Calculated properties

With r2SCAN, we obtain for LiSr<sub>2</sub>PtO<sub>6</sub> (lithium strontium platinum oxide) [P2<sub>1</sub>/c] an E<sub>hull</sub> of 54 meV per atom, an E<sub>coh</sub> per atom of 4.58 eV per atom, a N(E<sub>F</sub>) of 0.09 per eV per atom, a bare Sommerfeld coefficient of 2.1 mJ/(mol K²), a density ρ of 6.44 g cm⁻³ and a formation energy with SOC of -1.803 eV per atom.
With r2SCAN, we obtain for Al<sub>2</sub>S<sub>3</sub> (aluminum sulfide) [Cc] a heat capacity at constant volume (50 K) of 19.5 J/(mol K), a heat capacity at constant volume (100 K) of 48.5 J/(mol K), a heat capacity at constant volume (200 K) of 87.0 J/(mol K), a heat capacity at constant volume (298 K) of 104.0 J/(mol K), a heat capacity at constant volume (600 K) of 119.0 J/(mol K) and a heat capacity at constant volume (1000 K) of 122.5 J/(mol K). Experiment gives Al2S3 (P61) a heat capacity of 105.1 J/(mol K) (298.15 K, evaluated compilation).
With r2SCAN, we obtain for Co2RuGaC [P4/mmm] an E<sub>hull</sub> of 134 meV per atom, an E<sub>coh</sub> per atom of 5.24 eV per atom, a N(E<sub>F</sub>) of 0.33 per eV per atom, a bare Sommerfeld coefficient of 3.85 mJ/(mol K²) and a density ρ of 8.91 g cm⁻³.
Calculations on Y<sub>6</sub>RuO<sub>12</sub> (yttrium ruthenium oxide) [R-3] with r2SCAN yield a heat capacity at constant volume (50 K) of 53 J/(mol K), a heat capacity at constant volume (100 K) of 156 J/(mol K), a heat capacity at constant volume (200 K) of 306 J/(mol K), a heat capacity at constant volume (298 K) of 378 J/(mol K), a heat capacity at constant volume (600 K) of 446 J/(mol K) and a heat capacity at constant volume (1000 K) of 464 J/(mol K).
With PBEsol, we obtain for ZrCu<sub>2</sub>In intermetallic [Fm-3m] (pressure: 6 GPa) a frequency of the lowest Γ-point optical mode (negative values denote imaginary frequencies) of 148.4 1/cm, an average linear thermal expansion coefficient at 300 K of 9.897 ppm/K, an average Grüneisen parameter at 300 K of 1.829, a heat capacity at constant pressure (300 K) of 97.60 J/(mol K) and a standard entropy at 298.15 K of 142.12 J/(mol K).
Calculations on Sr<sub>4</sub>AuIn intermetallic [Pnma] with r2SCAN yield an E<sub>hull</sub> of 61 meV per atom, an E<sub>coh</sub> per atom of 2.63 eV per atom, a N(E<sub>F</sub>) of 0.67 per eV per atom, a bare Sommerfeld coefficient of 9.48 mJ/(mol K²), a density ρ of 4.85 g cm⁻³ and a formation energy with SOC of -0.469 eV per atom.
With r2SCAN, we obtain for WCo intermetallic [P4/mmm] a standard entropy at 298.15 K of 61.74 J/(mol K).
Calculations on Ca<sub>3</sub>Mg<sub>4</sub>Zn<sub>4</sub> intermetallic [Immm] with r2SCAN yield an E<sub>hull</sub> of 44 meV per atom, an E<sub>coh</sub> per atom of 1.90 eV per atom, a N(E<sub>F</sub>) of 0.61 per eV per atom, a bare Sommerfeld coefficient of 15.7 mJ/(mol K²) and a density ρ of 3.06 g cm⁻³.